Calculated properties

Crystal & Symmetry & experimental value & Theory & Result \\
\hline
Ti2FeO5 & Cmcm, #63 & - & r2SCAN+U & highest mode slope 4.7 cm-1/GPa; highest mode Gruneisen parameter 1.13; least Gruneisen parameter of modes from 50 cm-1 -0.8; bulk modulus 184 GPa \\
CuYSi & P6_3/mmc, #194 & - & DFT-r2SCAN & highest mode slope 5.2 cm-1/GPa; highest mode Gruneisen parameter 1.52; least Gruneisen parameter of modes from 50 cm-1 -2.5; bulk modulus 97 GPa \\
kesterite-type ZnAg2GeS4 & - & - & DFT-r2SCAN & highest mode slope 7.5 cm-1/GPa; highest mode Gruneisen parameter 1.32; least Gruneisen parameter of modes from 50 cm-1 0.8; bulk modulus 66 GPa \\
rhombohedral Ni3Se2 & R32 & - & DFT-r2SCAN & highest mode slope 4.4 cm-1/GPa; highest mode Gruneisen parameter 1.88; least Gruneisen parameter of modes from 50 cm-1 1.08; bulk modulus 117 GPa \\
MgSrGe & Pnma, #62 & - & DFT-r2SCAN & highest mode slope 6.1 cm-1/GPa; highest mode Gruneisen parameter 1.03; least Gruneisen parameter of modes from 50 cm-1 0.8; bulk modulus 42 GPa \\
SnDyGe & Cmcm, #63 & - & DFT-r2SCAN & highest mode slope 3.4 cm-1/GPa; highest mode Gruneisen parameter 1.17; least Gruneisen parameter of modes from 50 cm-1 0.65; bulk modulus 70 GPa \\
CoFeMn6 & P4/mmm, #123 & - & DFT-r2SCAN & highest mode slope 3.7 cm-1/GPa; highest mode Gruneisen parameter 1.44; least Gruneisen parameter of modes from 50 cm-1 0.3; bulk modulus 112 GPa \\
Ga2BaB2O7 & Cmcm, #63 & - & DFT-r2SCAN & highest mode slope 4.7 cm-1/GPa; highest mode Gruneisen parameter 0.29; least Gruneisen parameter of modes from 50 cm-1 -1.8; bulk modulus 86 GPa \\
Na3SbO3 & I-43m & - & DFT-r2SCAN & highest mode slope 6.8 cm-1/GPa; highest mode Gruneisen parameter 0.46; least Gruneisen parameter of modes from 50 cm-1 0.1; bulk modulus 46 GPa \\
PdSe & P4_2/m, #84 & - & DFT-r2SCAN & highest mode slope 3.5 cm-1/GPa; highest mode Gruneisen parameter 1.39; least Gruneisen parameter of modes from 50 cm-1 -0.5; bulk modulus 103 GPa \\
CrSi2-type TaGe2 & - & - & DFT-r2SCAN & highest mode slope 2.4 cm-1/GPa; highest mode Gruneisen parameter 1.54; least Gruneisen parameter of modes from 50 cm-1 1.2; bulk modulus 162 GPa \\
CuFeSb & P4/nmm, #129 & - & DFT-r2SCAN & highest mode slope 3.5 cm-1/GPa; highest mode Gruneisen parameter 1.52; least Gruneisen parameter of modes from 50 cm-1 1.4; bulk modulus 106 GPa \\
CsMo3Se3 & P63/m & - & r2SCAN+rVV10 & highest mode slope 2.2 cm-1/GPa; highest mode Gruneisen parameter 0.22; least Gruneisen parameter of modes from 50 cm-1 0.12; bulk modulus 29 GPa \\
MgAuGa & P-62m & - & DFT-r2SCAN & highest mode slope 4.9 cm-1/GPa; highest mode Gruneisen parameter 1.68; least Gruneisen parameter of modes from 50 cm-1 1.5; bulk modulus 83 GPa \\
VSnO4 & I4_1md, #109 & - & r2SCAN+U & highest mode slope 5.7 cm-1/GPa; highest mode Gruneisen parameter 1.60; bulk modulus 223 GPa \\
filled skutterudite SnCo4Sb12 & - & - & DFT-r2SCAN & highest mode slope 5.3 cm-1/GPa; highest mode Gruneisen parameter 1.93; least Gruneisen parameter of modes from 50 cm-1 0.5; bulk modulus 91 GPa \\
CuLaO3 & Ama2, #40 & - & DFT-r2SCAN & highest mode slope 5.3 cm-1/GPa; highest mode Gruneisen parameter 0.98; least Gruneisen parameter of modes from 50 cm-1 0.65; bulk modulus 123 GPa \\
Rh2CaB2 & Fddd, #70 & - & DFT-r2SCAN & highest mode slope 7.7 cm-1/GPa; highest mode Gruneisen parameter 1.56; least Gruneisen parameter of modes from 50 cm-1 0.1; bulk modulus 162 GPa \\
ScYS3 & Pnma, #62 & - & DFT-r2SCAN & highest mode slope 5.1 cm-1/GPa; highest mode Gruneisen parameter 1.11; least Gruneisen parameter of modes from 50 cm-1 0.35; bulk modulus 79 GPa \\
Ga2Au2Sr & P4/nmm, #129 & - & DFT-r2SCAN & highest mode slope 6.2 cm-1/GPa; highest mode Gruneisen parameter 2.61; least Gruneisen parameter of modes from 50 cm-1 0.7; bulk modulus 77 GPa \\
Pd2CaSi2 & I4/mmm, #139 & - & DFT-r2SCAN & highest mode slope 8.6 cm-1/GPa; highest mode Gruneisen parameter 2.58; least Gruneisen parameter of modes from 50 cm-1 1.35; bulk modulus 114 GPa \\
W2MoSe2S4 & P-6m2 & - & r2SCAN+rVV10 & highest mode slope 3.7 cm-1/GPa; highest mode Gruneisen parameter 0.31; least Gruneisen parameter of modes from 50 cm-1 0.16; bulk modulus 36 GPa \\
Zn4Pd4La3 & Immm, #71 & - & DFT-r2SCAN & highest mode slope 3.7 cm-1/GPa; highest mode Gruneisen parameter 1.71; least Gruneisen parameter of modes from 50 cm-1 0.4; bulk modulus 86 GPa \\
Na3CoC2O6Cl & Fd-3, #203 & - & r2SCAN+U & highest mode slope 7.1 cm-1/GPa; highest mode Gruneisen parameter 0.25; least Gruneisen parameter of modes from 50 cm-1 -1.3; bulk modulus 55 GPa \\
Co2YGe2 & I4/mmm, #139 & - & DFT-r2SCAN & highest mode slope 4.0 cm-1/GPa; highest mode Gruneisen parameter 1.66; least Gruneisen parameter of modes from 50 cm-1 1.4; bulk modulus 122 GPa \\
Mo2Rb3Br9 & P6_3/mmc, #194 & - & r2SCAN+U+rVV10 & highest mode slope 7.4 cm-1/GPa; highest mode Gruneisen parameter 0.48; least Gruneisen parameter of modes from 50 cm-1 0.3; bulk modulus 16 GPa \\
Sb2Te3 & C2/m, #12 & Sb2Te3 (alpha, rhombohedral, R-3m): bulk modulus = 36.1 GPa (powder, equation of state from earlier experiments) & r2SCAN+rVV10 & highest mode slope -2.5 cm-1/GPa; highest mode Gruneisen parameter -0.27; least Gruneisen parameter of modes from 50 cm-1 -0.5; bulk modulus 19 GPa \\
Al2Fe3Si4 & Cmcm, #63 & - & DFT-r2SCAN & highest mode slope 4.2 cm-1/GPa; highest mode Gruneisen parameter 1.67; least Gruneisen parameter of modes from 50 cm-1 0.87; bulk modulus 190 GPa \\
rutile MnO2 & - & bulk modulus = 260 GPa (pyrolusite, isothermal) & r2SCAN+U & highest mode slope 5.5 cm-1/GPa; highest mode Gruneisen parameter 1.72; least Gruneisen parameter of modes from 50 cm-1 -5.2; bulk modulus 249 GPa \\
Ga2TeSe2 & I4_1md, #109 & - & r2SCAN+rVV10 & highest mode slope 5.2 cm-1/GPa; highest mode Gruneisen parameter 0.50; least Gruneisen parameter of modes from 50 cm-1 -1.5; bulk modulus 28 GPa \\
GaAl3O6 & R-3 & - & DFT-r2SCAN & highest mode slope 3.9 cm-1/GPa; highest mode Gruneisen parameter 1.18; least Gruneisen parameter of modes from 50 cm-1 0.85; bulk modulus 251 GPa \\
Ga2BaAs2 & P2_1/c, #14 & - & r2SCAN+rVV10 & highest mode slope 3.3 cm-1/GPa; highest mode Gruneisen parameter 0.56; least Gruneisen parameter of modes from 50 cm-1 0.1; bulk modulus 44 GPa \\